Computed values

r2SCANh gives tetragonal Al1 Be2 Cu1 Se4 (I-4) a magnetization M of 0.00 μB per atom.

In the lab, unstrained ZnS (F-43m) shows a static permittivity of 8.9 (300 K, oscillator fit to infrared reflectivity). DFT-PBE gives 4H-ZnS (P63mc) (-3% biaxial strain in the (0001) plane) a static dielectric constant κ of 8.8.